We ran PET-OMAD-S (machine-learned potential) on Sn3Au (space group Pm-3m) (remark: without LO-TO splitting) and found that its highest phonon wavenumber at q = 0 (without LO–TO splitting) is 111 cm^-1.

When hexagonal lithium peroxide is calculated with DFT (PBEsol) (remark: without LO-TO splitting), the highest phonon wavenumber at q = 0 (without LO–TO splitting) is 829 cm^-1. In the lab, it shows a highest zone-centre phonon of 790 cm⁻¹ (powder, Raman).

We ran r²SCAN+rVV10 on LiAgAs2Te4 (space group C2/m) (remark: without LO-TO splitting) and found that its highest phonon wavenumber at q = 0 (without LO–TO splitting) is 265 cm^-1.

When Cu2SiSe3 (space group Cc) is calculated with r²SCAN+rVV10 (remark: without LO-TO splitting), the highest phonon wavenumber at q = 0 (without LO–TO splitting) is 434 cm^-1.

When rock-salt CaS (space group Fm-3m) (at 2 GPa) is calculated with DFT-LDA (remark: without LO-TO splitting), the highest phonon wavenumber at q = 0 (without LO–TO splitting) is 257 cm^-1. As measured, CaS (Fm-3m) at ambient pressure has a highest zone-centre phonon of 229 cm⁻¹ (single crystal, infrared reflection).

We ran Stillinger-Weber (force field) on ZnSe (zinc selenide) (biaxially strained by +2.4% in the (001) plane, cell otherwise fixed) (remark: without LO-TO splitting) and found that its highest phonon wavenumber at q = 0 (without LO–TO splitting) is 325 cm^-1. As measured, unstrained ZnSe (zinc blende, F-43m) has a highest zone-centre phonon of 205 cm⁻¹ (powder, 300 K, Raman scattering).

We ran AM05 on TiWRuAl (space group F-43m) (remark: without LO-TO splitting) and found that its highest phonon wavenumber at q = 0 (without LO–TO splitting) is 336 cm^-1.

We ran DFT (PBEsol) on NbCoCuAl (space group P4mm) (remark: without LO-TO splitting) and found that its highest phonon wavenumber at q = 0 (without LO–TO splitting) is 330 cm^-1.

When hexagonal close-packed rhenium ((10-10) plane strained biaxially by -3%) is calculated with DFT (PBEsol) (remark: without LO-TO splitting), the highest phonon wavenumber at q = 0 (without LO–TO splitting) is 153 cm^-1.

We ran DFT (PBEsol) on ZrSnS4 (space group I-4) (remark: without LO-TO splitting) and found that its highest phonon wavenumber at q = 0 (without LO–TO splitting) is 368 cm^-1.

When half-Heusler NiLuSb (space group F-43m) is calculated with DFT (PBEsol) (remark: without LO-TO splitting), the highest phonon wavenumber at q = 0 (without LO–TO splitting) is 196 cm^-1.

When AlAg (space group P6_3/mmc) is calculated with PET-OMAD-S (machine-learned potential) (remark: without LO-TO splitting), the highest phonon wavenumber at q = 0 (without LO–TO splitting) is 265 cm^-1.